At the r²SCAN+rVV10 level, Ag3VS4 (P-43m) shows a K<sub>0</sub> of 27 GPa.
According to DFT (r2SCAN), C11b niobium disilicide has a K<sub>0</sub> of 180 GPa. Experiment gives NbSi2 (P6222) a bulk modulus of 191.5 GPa (single crystal, resonant ultrasound spectroscopy).